Task: estimate the DFT (r2SCAN) result for KAgO (space group I4/mmm).
Answer: electron density of states mass 0.96 m_e, effective density of conduction states at 300 K 2.4e+19 per cm³, distance to the next conduction band 0.84 eV, hole mass 4.5 m_e, hole density of states mass 5.2 m_e and effective density of valence states at 300 K 3e+20 per cm³

Task: estimate the DFT (r2SCAN) result for monoclinic Co4Al13 (space group C2/m, No. 12).
Answer: formation energy -0.34 eV/atom

Task: estimate the r2SCAN+rVV10 result for melt-quenched amorphous (ZrO2)0.94(HfO2)0.06 (remark: a learned potential made the glass).
Answer: harmonic heat capacity (100 K) 0.168 J/(g K), harmonic heat capacity (150 K) 0.267 J/(g K), harmonic heat capacity (200 K) 0.345 J/(g K), harmonic heat capacity (250 K) 0.401 J/(g K), harmonic heat capacity (300 K) 0.442 J/(g K) and harmonic heat capacity (400 K) 0.493 J/(g K)

Task: estimate the DFT (r2SCAN) result for Pb2Si3C2Ge3 (space group R3m, No. 160).
Answer: calculated band gap 0.00 eV

Task: estimate the r2SCAN+U result for LiInWF6 (space group C2/c).
Answer: electron mass (at 14° from [101]) 4.2 m_e and electron mass (along b) 37 m_e

Q: What does DFT (r2SCAN) give for Cs2HfWB2O9 (space group C222_1, No. 20)?
A: The formation energy is -2.73 eV/atom.

Q: What does DFT (r2SCAN) give for the (10-10) surface of Zr6CoGa2 (space group P-62m) (ending in Zr over Ga)?
A: The surface energy is 1.76 J/m2.

Task: estimate the DFT (r2SCAN) result for the (112) surface plane of Ni2RhP (space group Cmcm, No. 63) (ISPIN = 1).
Answer: work function 4.94 eV

Task: estimate the DFT (r2SCAN) result for a neutral W vacancy in Ti2WIn (space group P4/mmm) (32-atom cell).
Answer: mean outward shift of the defect site's first shell of neighbours -0.074 Å and largest shift of a host atom 0.074 Å

Task: estimate the DFT (r2SCAN) result for Rb3RuF6 (space group P-1, No. 2).
Answer: site moments (Ru) 0.64 μB

Task: estimate the r2SCAN+rVV10 result for K2NaGaP2 (space group Ibam) (at 300 K).
Answer: frequency below which heat is carried (50%) 50 cm-1 and frequency below which heat is carried (90%) 133 cm-1

Q: What does TM give for a neutral V_Y center (site 1 of 2) in SrY4Se5 (space group R-3m, No. 166) (relative to the pure elements, supercell of 30 atoms) (remark: doubtful: it includes the strain energy of another functional's geometry)?
A: The formation energy is 1.03 eV.

Task: estimate the r2SCAN+rVV10 result for Ccce AuSn4(010) on P213 FeSi(100) (remark: this method failed a lab check: work of separation).
Answer: work of separation 2.16 J/m²

Task: estimate the DFT (r2SCAN) result for TiRhSn (space group P6_3/mmc, No. 194).
Answer: field gradient Vzz (Ti) -3.87 ×10²¹ V/m², field gradient's asymmetry (Ti) 0.00, quadrupole coupling size (Ti) 23.1 MHz, highest NQR line (Ti) 4.95 MHz, field gradient Vzz (Rh) 6.02 ×10²¹ V/m² and field gradient's asymmetry (Rh) 0.00

Task: estimate the DFT (r2SCAN) result for Sr4N2Se (space group Cmcm, No. 63) (at T = 300 K).
Answer: median speed (heat carriers along the worst direction) 1.5 km/s and median lifetime (heat carriers along the worst direction) 3.7 ps

Q: What does r2SCAN+rVV10 with HSE06 band edges give for Ia-3 Dy2O3(110)/R-3m RbErO2(10-14) (remark: 4f levels left out)?
A: The valence offset (film less substrate) is -0.204 eV and the conduction offset (film less substrate) is 0.199 eV.

Task: estimate the DFT-PBEsol result for LaAuZnSb2 (space group P3m1).
Answer: calculated band gap 0.00 eV

Task: estimate the hybrid DFT (HSE06) result for Gd4Si2O7S3 (space group I4_1/amd, No. 141).
Answer: calculated least direct gap 3.39 eV

Task: estimate the hybrid DFT (HSE06) result for double perovskite Sr2CrNbO6 (remark: not the ground state).
Answer: calculated band gap 3.28 eV
Experiment gives it a band gap of 2.36 eV (diffuse reflectance).

Q: What does hybrid DFT (HSE06) give for Pb2PtS6 (space group C2/m, No. 12) (remark: doubtful: the gap is so narrow that the bands may be crossed or inverted)?
A: The calculated smallest direct gap is 0.454 eV.

Task: estimate the hybrid DFT (HSE06) result for the (210) surface of Pb3SnTe4 (space group Pm-3m) (ending in PbSnTe2 over Pb2Te2, from the bulk band edges).
Answer: surface electron affinity 3.73 eV

Task: estimate the DFT (r2SCAN) result for K4(O2)6Br (space group Im-3).
Answer: mean Bader charge (K) 0.88 e, mean Bader charge (Br) -0.82 e and mean Bader charge (O) -0.23 e

Q: What does HSE06+SOC give for BiMgTeO6 (space group P-31c, No. 163)?
A: The undoped Seebeck coefficient (a, 300 K) is -2 μV/K, the undoped Seebeck coefficient (a, 600 K) is 2 μV/K, the undoped Seebeck coefficient (a, 900 K) is 8 μV/K, the undoped Seebeck coefficient (c, 300 K) is 14 μV/K, the undoped Seebeck coefficient (c, 600 K) is 10 μV/K and the undoped Seebeck coefficient (c, 900 K) is 11 μV/K.

Task: estimate the DD-RSH-CAM result for a S_Sb center in CdGaSbS (space group R3m, No. 160).
Answer: transition level above valence band (+1/0) 1.00 eV and transition level below conduction band (+1/0) 0.01 eV

Q: What does DFT (r2SCAN) give for CuCdGaS3 (space group Cm, No. 8) (at T = 600 K)?
A: The lattice thermal conductivity is 2.7 W/(m K), the isotopically pure lattice thermal conductivity is 2.7 W/(m K), the lattice thermal conductivity in 100 nm grains is 1.7 W/(m K), the lattice thermal diffusivity is 1.4 mm²/s, the isochoric heat capacity is 1.96 MJ/(m³ K) and the heat capacity weighted anharmonic linewidth percent of frequency is 5.7.

Task: estimate the DFT (r2SCAN) result for Mg3Cu4P4 (space group Immm, No. 71).
Answer: permittivity at 633 nm (ε1) 15 and permittivity at 633 nm (ε2) 7.0

Q: What does hybrid DFT (HSE06) give for AgMg2AlTe4 (space group I-42m, No. 121)?
A: The volume is 32.3 Å³/atom.

Q: What does r2SCAN and r2SCAN+rVV10 give for GaSeS (space group P1) (remark: signs depend on the cell's orientation)?
A: The Pockels coefficient (r22) is -4.58 pm/V, the Pockels coefficient (r13) is 3.76 pm/V, the Pockels coefficient (r43) is -3.73 pm/V, the Pockels coefficient (r11) is -3.52 pm/V, the Pockels coefficient (r23) is 3.43 pm/V and the Pockels coefficient (r62) is -3.06 pm/V.

Task: estimate the TASK result for AlB2N2P (space group I-4m2, No. 119).
Answer: mean electron effective mass 0.34 m_e

Task: estimate the Boltzmann equation in r2SCAN+rVV10 result for MgCdSe2 (space group Pna2_1, No. 33) (temperature: 300).
Answer: mean lattice thermal conductivity at 300 K by the Boltzmann equation in r2SCAN 4.19 W/(m K), lattice thermal conductivity in its worst direction at 300 K by the Boltzmann equation in r2SCAN 3.86 W/(m K), ratio of the best direction's lattice thermal conductivity to the worst's at 300 K by the Boltzmann equation in r2SCAN 1.20, mean width of the phonons, as a share of their frequency, at 300 K by the Boltzmann equation in r2SCAN 1.20 % and share of the lattice thermal conductivity that is tunnelling between modes at 300 K by the Boltzmann equation in r2SCAN 2.37 %

Q: What does DFT (r2SCAN) give for Ba3NiSn4 (space group Pmmn)?
A: The nearest neighbours (Ni–Sn) is 2.59 Å and the nearest neighbours (Ba–Ni) is 3.29 Å.

Task: estimate the r2SCAN shifted to the HSE06 gap result for AcBeH5 (space group R-3c, No. 167).
Answer: onset of direct absorption at 1 per μm 3.72 eV, calculated onset above band gap 0.66 eV, onset of direct absorption at 10 per μm 4.15 eV, direct absorption at 589 nm 0.00 per μm and efficiency of an ideal solar cell 0.5 μm thick by direct absorption 0.4 %